We ran r2SCAN-L on rhombohedral sodium gallate (R-3m) and found that its mean atomic volume is 12.4 A^3/atom. Measurements on NaGaO2 (Pna21) find a volume of 13.12 Å³/atom (diffraction). We ran r2SCAN+rVV10 on rhombohedral LuCsS2 (R-3m) and found that its mean atomic volume is 27.3 A^3/atom.